2H-silver gallate | PET-OMAD-S (machine-learned potential) (remark: without LO-TO splitting) | ω_max(Γ): 679 1/cm; vs experimental value: AgGaO2 (3-layer polytype, R-3m): highest zone-centre phonon = 674 cm⁻¹ (powder, Raman)
Ga₂Au (Fm3̄m), +1.5% [001] uniaxial strain | r2SCAN | in-plane ρ0 × λ (⊥ c): 10.97 10⁻¹⁶ Ω m² | ρλ product along [001]: 9.766 10⁻¹⁶ Ω m² | strain energy per atom: 0.539 meV per atom | uniaxial stress (tension positive): 0.677 GPa
Mo₄Se₇S (R3m), 2D sheet, 2L | PBE+D3(BJ) | energy of cleavage: 0.6 J m⁻²
K₃RbH₄ (Pm3̄m) | HSE06@PBE | computed E_gap: 4.1 eV
Au₂GeS₃ (Cmc2₁) | HSE06 | computed E_gap: 1.8 eV
B32 InNa, (001) in-plane biaxial strain of +2.4% | PBEsol | lowest zone-center optical phonon frequency (negative if imaginary): 93.46 1/cm
marcasite-type ruthenium ditelluride, under uniaxial strain of +3.6% in the [100] direction, other dimensions fixed | PBE+rVV10L | strain energy per atom: 15.01 meV per atom | uniaxial stress (tension positive): 5.703 GPa
MnFeO2 (Pmc21) | r2SCAN+U | ρ_calc: 4.62 g/cc | energy relative to the most stable decomposition products: 57 meV per atom
Sn₂KRbO₃ (R3̄m), temperature: 300, carriers: holes, doping: 19 | derived from HSE06 and from r2SCAN's bands with HSE06's correction to the gap (with spin-orbit coupling) | computed band gap including spin-orbit coupling: 1.63 eV
100 nm Ga₂₁In₁₅N₃₆ layer (doping level 3E16/cm³) containing Ca impurities | drift-diffusion with HSE06 levels and capture coefficients | log10 of the dark current per unit area: -25.9 A/cm²
ScAu₂LuO₄ (P2/m) | DD-r2SCANH with spin-orbit coupling | excess of the smallest direct bandgap over the fundamental bandgap at the DD-r2SCANH level: 0.00 eV
KAlC₂O₆ (R3̄c) | r2SCAN | average volume per atom: 11 Å3/atom
K₂PdBr₄ (dipotassium tetrabromopalladate) (P4/mmm) | HSE06+D3 | net magnetic moment μ: 0.0 μ_B/atom
CaTaO₂N (calcium tantalum oxynitride) (Pna2₁) | r2SCAN+rVV10 | ρ_calc: 7.30 g/cc | energy relative to the most stable decomposition products: -3 meV per atom | cohesion energy: 6.94 eV atom⁻¹
ZrFeP (Pnma), no spin | r2SCAN | enthalpy of formation: -1.0 eV atom⁻¹
T2-Al₂MgC₂, pressure: 4 GPa | PBEsol | lowest zone-center optical phonon frequency (negative if imaginary): 238.9 1/cm | lattice thermal conductivity (κxx + κyy + κzz)/3 at 300 K: 21.17 W/(m K) | phonon thermal conductivity perpendicular to the c-axis at 300 K: 23.14 W/(m K) | c-axis phonon thermal conductivity κph at T = 300 K: 17.23 W/(m K) | mean κ_lat of the monoisotopic crystal at T = 300 K: 21.84 W/(m K)
CrAs2O7 (P1) | r2SCAN+U | net magnetic moment μ: 0.2 μ_B/atom
In₅NaSe₅S₃ (R3m) | r2SCAN+rVV10 | ρ_calc: 5.06 g/cc | energy relative to the most stable decomposition products: 13 meV per atom | cohesion energy: 3.45 eV atom⁻¹
TaTiO₄ (I4₁md), Mn_Ti, 25% Mn doping | HSE03 | net magnetic moment of the simulation cell (spin only): 6.988 μ_B | largest single-site spin moment (m_max): 4.126 μ_B
Ta₃C₂S₂ (R3̄m) | r2SCAN | ρ_calc: 9.96 g/cc | cohesion energy: 7.35 eV atom⁻¹ | total density of states (TDOS) at EF: 0.39 per eV per atom
sulvanite copper niobium sulfide | PBE | average volume per atom: 21 Å3/atom; vs experimental value: volume = 20.80 Å³/atom (294 K, diffraction)
ZnCdS₂ (P3m1) | PBEsol | GH: 23.39 GPa | E_VRH: 62.90 GPa | c11: 95.78 GPa | c12: 51.85 GPa | c13: 46.93 GPa
ZrHfCN (R3m) | rev-vdW-DF2 (remark: doubtful: it includes the strain energy of another functional's geometry) | enthalpy of formation: -1.6 eV atom⁻¹
C in Ga32In4N36 | HSE06 with charge correction, and PBE+U band edges corrected to HSE06 | trap energy ET − EV: 0.8661 eV
CaPb4Te5 (I4/mmm) | HSE06 | computed E_gap: 1.4 eV
Pb₂MgCa (P4/mmm) | PBEsol | ρ_calc: 7.44 g/cc | total density of states (TDOS) at EF: 0.40 per eV per atom
V₂HfB₆ (R3̄m) | PBEsol | bulk modulus B: 279 GPa
PbBrCl₃ (P2₁/m) | r2SCAN | high-frequency dielectric constant: 4.30
RbMnBr₃ (rubidium manganese tribromide) (P6₃/mmc), element: Mn | r2SCAN+U+V | average U value from linear response theory with r²SCAN: 3.63 eV | average intersite interaction V with the ligands from r2SCAN linear-response theory: -0.26 eV
Co₅F₁₄ (P1̄) | r2SCAN+U | ρ_calc: 4.08 g/cc
Be₄Te₃Se (P4̄3m) | PET-OMAD-S+D3(BJ) (machine-learned potential) | mixing energy relative to BeTe and BeSe in the F4̄3m structure: 26.67 meV per atom
CsRb₂TaO₈ (I4̄2m) | r2SCAN | enthalpy of formation: -1.6 eV atom⁻¹